{"compound": "Sr3ZnNb2O9", "space_group": "P-3m1, #164", "system": "(01-11) facet, terminated by SrO (out of Sr3O3), with ZnNb2O6 beneath, from the bulk band edges", "method": "DFT-HSE06", "surface ionization potential [eV]": 5.5}
{"compound": "wurtzite GaN", "space_group": "P63mc, #186", "system": "complex formed by substitutional carbon on the nitrogen site and a nitrogen-site vacancy (C_N–V_N)", "method": "DFT-HSE06", "binding energy of the complex (energy released on pairing) for C_N^{0} + V_N^{2+} → (C_N–V_N)^{2+} [eV]": 1.26, "binding energy of the complex (energy released on pairing) for C_N^{-} + V_N^{+} → (C_N–V_N)^{0} [eV]": 0.64}
{"compound": "Be2SnAs6", "space_group": "C2/m", "method": "DFT-r2SCAN", "G-modulus [GPa]": 31, "modulus of elasticity [GPa]": 75}
{"compound": "α-Al2O3", "space_group": "R-3c, #167", "system": "complex formed by substitutional calcium on the aluminum site and an oxygen-site vacancy (Ca_Al–V_O)", "method": "PBE0", "binding energy of the complex (energy released on pairing) for Ca_Al^{0} + V_O^{2+} → (Ca_Al–V_O)^{2+} [eV]": 1.60, "binding energy of the complex (energy released on pairing) for Ca_Al^{-} + V_O^{2+} → (Ca_Al–V_O)^{+} [eV]": 2.20, "binding energy of the complex (energy released on pairing) for Ca_Al^{-} + V_O^{+} → (Ca_Al–V_O)^{0} [eV]": 1.64, "binding energy of the complex (energy released on pairing) for Ca_Al^{-} + V_O^{0} → (Ca_Al–V_O)^{-} [eV]": 0.74}
{"compound": "Fe3Ir", "space_group": "P2/m, #10", "method": "DFT-r2SCAN", "occupation n_3d per Fe atom": 6.7, "barycentre of the filled part of the Fe 3d band referenced to the Fermi energy [eV]": -2.85, "occupation n_5d per Ir atom": 8.1, "barycentre of the filled part of the Ir 5d band referenced to the Fermi energy [eV]": -3.54}
{"compound": "Y3NS3", "space_group": "Pnma, #62", "system": "temperature: 600 K", "method": "DFT-r2SCAN", "κ_L along a [W m⁻¹ K⁻¹]": 1.3, "b-axis lattice thermal conductivity [W m⁻¹ K⁻¹]": 2.8, "lattice thermal conductivity κ_l in the c direction [W m⁻¹ K⁻¹]": 1.1}
{"compound": "Nb2Ru6B", "space_group": "Fm-3m, #225", "method": "r2SCAN with the coupling to phonons", "Sommerfeld coefficient γ (r2SCAN, SOC-corrected where applicable) [mJ/(mol K²)]": 19.46}
{"compound": "MgTi2Mo", "space_group": "P4/mmm, #123", "method": "DFT-r2SCAN", "principal component of the electric field gradient at the magnesium site [×10²¹ V/m²]": -0.80, "EFG asymmetry parameter η at the Mg site": 0.00, "magnitude of the Mg quadrupole coupling constant [MHz]": 3.85, "Mg NQR frequency ν_NQR (highest line) [MHz]": 1.15, "principal component of the electric field gradient at the titanium site [×10²¹ V/m²]": 2.54, "EFG asymmetry parameter η at the Ti site": 0.00}
{"compound": "EuPO4", "space_group": "P21/c", "method": "HSEsol", "average volume per atom [Å3/atom]": 12, "lab value": "volume 11.73 Å³/atom (diffraction)"}
{"compound": "4H-SiC", "system": "sodium interstitial (Na_i), under the most favorable growth conditions for the defect", "method": "r2SCAN with HSE06 band edges", "defect formation energy ΔH_D,q (q = +1, E_F = E_V) [eV]": 3.88, "defect formation energy ΔH_D,q (q = 0, E_F = E_V) [eV]": 6.97}
{"compound": "orthorhombic YF3", "space_group": "Pnma, #62", "system": "fluorine-vacancy-assisted migration of fluorine-site oxygen, charge state 0", "method": "DFT-r2SCAN", "barrier to long-range migration in three dimensions [eV]": 0.49, "highest transition-state energy among solute hops [eV]": 0.47}
{"compound": "Nb2V5Cu3", "space_group": "P21/m", "method": "DFT-r2SCAN", "volumetric mass density [g/cm^3]": 7.59, "E_hull (compound itself excluded from the hull) [meV atom⁻¹]": 36, "E_coh per atom [eV/atom]": 4.79, "D(E_F) [per eV per atom]": 0.64}
{"compound": "La3Pt2Ga3", "space_group": "P-62m", "method": "DFT-r2SCAN", "magnitude of the Ga quadrupole coupling constant [MHz]": 19.8, "Ga NQR frequency ν_NQR (highest line) [MHz]": 9.96}
{"compound": "PtAg3", "space_group": "C2/m", "method": "N12", "average volume per atom [Å3/atom]": 16}
{"compound": "Y12Pd6Sn", "space_group": "Im-3", "method": "DFT-r2SCAN", "bulk modulus K [GPa]": 64}
{"compound": "La3Mg2Al", "space_group": "P4/mmm, #123", "method": "DFT-r2SCAN", "remark": "metallic, and in good metals electrons carry most of the heat", "Pugh's ratio B/G": 1.72, "longitudinal wave velocity [km s⁻¹]": 3.82, "transverse speed of sound [km s⁻¹]": 2.19, "average sound velocity [km s⁻¹]": 2.43, "θ_D [K]": 232, "theoretical minimum κ_L [W m⁻¹ K⁻¹]": 0.47}
{"compound": "tetragonal PrOCl (001)/tetragonal Pr2O2Te (101) heterointerface", "method": "r2SCAN+rVV10 with HSE06 band edges", "remark": "4f levels left out", "valence band offset ΔE_v (positive if lower in the substrate) [eV]": -4.84, "conduction band offset ΔE_c (positive if lower in the substrate) [eV]": -1.19}
{"compound": "HgSe0.738Te0.262", "space_group": "P3221, #154", "system": "statistically disordered mixed crystal", "method": "r2SCAN+rVV10", "average volume per atom [Å3/atom]": 27}
{"compound": "Li2VTeO6", "space_group": "Pnn2, #34", "method": "DFT-r2SCAN", "distance to the convex hull [meV atom⁻¹]": 51, "E_coh per atom [eV/atom]": 4.68, "volumetric mass density [g/cm^3]": 4.71, "E_form (SOC) [eV/atom]": -1.957}
{"compound": "LaRh3B2", "space_group": "P6/mmm", "method": "DFT-r2SCAN", "axial strain ε_a (%) at a volume strain of 1%": 0.29, "per cent change in c-axis length for a unit-cell volume change of 1 per cent": 0.43}
{"compound": "CaLa2RuO6", "space_group": "P21/c, #14", "system": "99Ru Mössbauer resonance", "method": "DFT-r2SCAN", "Ru IS vs. Ru metal [mm/s]": -0.26, "eQV_zz(Ru) [mm/s]": 1.28, "principal component of the electric field gradient at the ruthenium site [×10²¹ V/m²]": 16.6, "EFG asymmetry parameter η at the Ru site": 0.93}
{"compound": "PtNiZn3", "space_group": "C2/c, #15", "system": "(001) facet, film thickness 6.4 Å", "method": "r2SCAN+rVV10", "remark": "doubtful: it includes the strain energy of another functional's geometry", "γ_surf [J m⁻²]": 1.6}
{"compound": "Cu2AlBSe4", "space_group": "I-4, #82", "system": "substitutional vanadium on the copper site, crystallographic site 2a located at 0, 0, 0", "method": "r2SCAN with HSE06 band edges", "PL band width W(300 K) for hole capture by the 0 state [eV]": 0.24}
{"compound": "SrRh2Zn9", "space_group": "I41/amd", "method": "DFT-r2SCAN", "calculated band gap [eV]": 0.0}